First-principles data

CaF2-type cobalt disilicide, at 20 GPa / GFN1-xTB (tight binding) / lowest optical phonon frequency at Γ (imaginary shown as negative): 401.4 cm-1
Ti3W3Al2C4 (P3m1, #156) / PET-OMAD-S (machine-learned potential) / lowest optical phonon frequency at Γ (imaginary shown as negative): 54.69 cm-1
hcp Cd (P63/mmc) / r2SCAN / lowest optical phonon frequency at Γ (imaginary shown as negative): 34.97 cm-1 / phonon-limited basal-plane resistivity at 300 K: 12.21 micro-ohm cm / phonon-limited resistivity along the c axis at 300 K: 20.38 micro-ohm cm / electron-phonon coupling strength λ: 0.852 / electron mean free path (EMFP) at 300 K: 9.338 nm [experiment: resistivity = 6.8 μΩ cm (hexagonal, single crystal, in the basal plane, 293 K), resistivity = 7.73 μΩ cm (along c, 273 K), electron–phonon coupling constant = 0.38 (hcp)]
VWCO (R3m) / PET-MAD-S 1.6 (machine-learned potential) / lowest optical phonon frequency at Γ (imaginary shown as negative): 159.0 cm-1
α-zirconium (P6_3/mmc, #194), at 4.5 GPa / EAM (force field) / lowest optical phonon frequency at Γ (imaginary shown as negative): 77.89 cm-1
2H-SiC (P63mc), -1.2% uniaxial strain along [0001] / PBEsol / lowest optical phonon frequency at Γ (imaginary shown as negative): 252.7 cm-1 / direction-averaged lattice contribution to the thermal conductivity at 300 K: 530.4 W/(m·K) / phonon thermal conductivity perpendicular to the c-axis at 300 K: 555.5 W/(m·K) / lattice thermal conductivity κ_L along c at 300 K: 480.0 W/(m·K) / Tr(κ_L)/3 at 300 K with zero isotopic mass variance: 601.9 W/(m·K) [experiment: SiC (6H, P63mc): thermal conductivity = 4.9 W/(cm K) (293 K, doping 1e17 cm-3); unstrained SiC (6H, P63mc): thermal conductivity = 273 W/(m K) (single crystal, along c, 300 K, semi-insulating); unstrained SiC (α, P63mc): thermal conductivity = 490 W/(m K) (in the basal plane)]
PbHgO2 (R-3m, #166) / PBEsol / lowest optical phonon frequency at Γ (imaginary shown as negative): 41.07 cm-1
W2Nb (I4/mmm, #139) / PET-MAD-S 1.6 (machine-learned potential) / lowest optical phonon frequency at Γ (imaginary shown as negative): 137.9 cm-1
Zn2STe (P3m1, #156), at 0.5 GPa / PBEsol / lowest optical phonon frequency at Γ (imaginary shown as negative): 47.50 cm-1 / direction-averaged lattice contribution to the thermal conductivity at 300 K: 9.559 W/(m·K) / phonon thermal conductivity perpendicular to the c-axis at 300 K: 10.51 W/(m·K) / Tr(κ_L)/3 at 300 K with zero isotopic mass variance: 9.950 W/(m·K)
HfRuPtSi2 (I-4m2) / PBEsol / lowest optical phonon frequency at Γ (imaginary shown as negative): 83.76 cm-1 / phonon-limited basal-plane resistivity at 300 K: 29.38 micro-ohm cm / phonon-limited resistivity along the c axis at 300 K: 14.34 micro-ohm cm / electron-phonon coupling strength λ: 0.458 / electron mean free path (EMFP) at 300 K: 6.463 nm
ZrTaSi2 (R-3m, #166) / PBEsol / lowest optical phonon frequency at Γ (imaginary shown as negative): 143.5 cm-1 / phonon-limited basal-plane resistivity at 300 K: 46.49 micro-ohm cm / phonon-limited resistivity along the c axis at 300 K: 49.59 micro-ohm cm / electron-phonon coupling strength λ: 0.807 / electron mean free path (EMFP) at 300 K: 2.828 nm
GaAlAs2 (P3m1, #156), +1% biaxial strain in the (0001) plane / AM05 / lowest optical phonon frequency at Γ (imaginary shown as negative): 63.58 cm-1
CdSnSeTe (P3m1, #156) / PET-OMAD-S (machine-learned potential) / lowest optical phonon frequency at Γ (imaginary shown as negative): 43.20 cm-1
Os2B3C (Pmn2_1, #31) / PET-OMat-S (machine-learned potential) / lowest optical phonon frequency at Γ (imaginary shown as negative): -95.64 cm-1
WSiC2 (R3m) / PET-OMAD-S (machine-learned potential) / lowest optical phonon frequency at Γ (imaginary shown as negative): 128.7 cm-1
K4ZnAs2 (R-3m, #166), +2% biaxial strain in the (0001) plane, other dimensions held / PBEsol / lowest optical phonon frequency at Γ (imaginary shown as negative): 35.28 cm-1
hcp Re (P63/mmc) / r2SCAN / lowest optical phonon frequency at Γ (imaginary shown as negative): 37.21 cm-1
rock-salt titanium mononitride, -3.6% uniaxial strain along [110], other dimensions held / PBEsol / lowest optical phonon frequency at Γ (imaginary shown as negative): 536.3 cm-1 / electron-phonon coupling strength λ: 0.628 / electron mean free path (EMFP) at 300 K: 5.043 nm
Nb2TaCN2 (P3m1, #156) / PET-MAD-S 1.6 (machine-learned potential) / lowest optical phonon frequency at Γ (imaginary shown as negative): 120.0 cm-1
zinc-blende BP (F-43m), -3% uniaxial strain along [111] / PBEsol / lowest optical phonon frequency at Γ (imaginary shown as negative): 817.9 cm-1 / average ε_∞: 9.365 [experiment: unstrained BP (zinc-blende, F-43m): electronic permittivity = 8.2]
wurtzite gallium(III) nitride (P6_3mc, #186), -3% uniaxial strain along [0001] / PBEsol / lowest optical phonon frequency at Γ (imaginary shown as negative): 139.2 cm-1 / direction-averaged lattice contribution to the thermal conductivity at 300 K: 239.1 W/(m·K) / phonon thermal conductivity perpendicular to the c-axis at 300 K: 238.8 W/(m·K) / lattice thermal conductivity κ_L along c at 300 K: 239.7 W/(m·K) / Tr(κ_L)/3 at 300 K with zero isotopic mass variance: 319.8 W/(m·K) [experiment: GaN (P63mc): thermal conductivity = 2 W/(cm K) (single crystal, 1e+18 carriers per cm³, in the basal plane, 298 K, n-type, laser flash); unstrained GaN (P63mc): thermal conductivity = 2 W/(cm K) (approximate); unstrained GaN (wurtzite, P63mc): thermal conductivity = 225 W/(m K) (along c, low defect density, natural isotopes)]
CaCP2 (R-3m, #166) / PBEsol / lowest optical phonon frequency at Γ (imaginary shown as negative): 134.3 cm-1
w-aluminum nitride, at 6 GPa / PBEsol / lowest optical phonon frequency at Γ (imaginary shown as negative): 235.2 cm-1 / direction-averaged lattice contribution to the thermal conductivity at 300 K: 369.3 W/(m·K) / phonon thermal conductivity perpendicular to the c-axis at 300 K: 380.8 W/(m·K) / lattice thermal conductivity κ_L along c at 300 K: 346.2 W/(m·K) / Tr(κ_L)/3 at 300 K with zero isotopic mass variance: 369.8 W/(m·K) [experiment: AlN (2H, P63mc) at ambient pressure: thermal conductivity = 2.85 W/(cm K); AlN (P63mc): thermal conductivity = 2.5 W/(cm K), or 250 W/(m K) (single crystal, 300 K, grown by sublimation); AlN (hexagonal, P63mc) at ambient pressure: thermal conductivity = 285 W/(m K)]
CuWMoAl (F-43m, #216) / r2SCAN / lowest optical phonon frequency at Γ (imaginary shown as negative): 166.7 cm-1 / electron-phonon coupling strength λ: 0.360 / electron mean free path (EMFP) at 300 K: 7.260 nm
ScInN2 (R-3m, #166) / PBEsol / lowest optical phonon frequency at Γ (imaginary shown as negative): 133.2 cm-1 / average ε_∞: 9.088 / direction-averaged lattice contribution to the thermal conductivity at 300 K: 11.92 W/(m·K) / phonon thermal conductivity perpendicular to the c-axis at 300 K: 12.46 W/(m·K) / lattice thermal conductivity κ_L along c at 300 K: 10.83 W/(m·K) / Tr(κ_L)/3 at 300 K with zero isotopic mass variance: 11.93 W/(m·K)
HfZrTi2N4 (P4mm) / PBEsol / lowest optical phonon frequency at Γ (imaginary shown as negative): 133.4 cm-1 / phonon-limited basal-plane resistivity at 300 K: 25.22 micro-ohm cm / phonon-limited resistivity along the c axis at 300 K: 24.90 micro-ohm cm / electron-phonon coupling strength λ: 1.046 / electron mean free path (EMFP) at 300 K: 3.272 nm
RuNiGe2 (P4/mmm) / r2SCAN / lowest optical phonon frequency at Γ (imaginary shown as negative): 98.76 cm-1
LiAgSb2 (P4/nmm) / PBEsol / lowest optical phonon frequency at Γ (imaginary shown as negative): -46.63 cm-1
β-sodium azide / SevenNet-l3i5+D3(BJ) (machine-learned potential) / lowest optical phonon frequency at Γ (imaginary shown as negative): 145.7 cm-1
L12 Ni3Ge, at 8 GPa / PBE / lowest optical phonon frequency at Γ (imaginary shown as negative): 181.1 cm-1
In2GaN3 (P-3m1), +3% biaxial strain in the (0001) plane / PBEsol / lowest optical phonon frequency at Γ (imaginary shown as negative): 29.26 cm-1
TiMo5Pt2 (P-4m2, #115) / PBEsol / lowest optical phonon frequency at Γ (imaginary shown as negative): 91.99 cm-1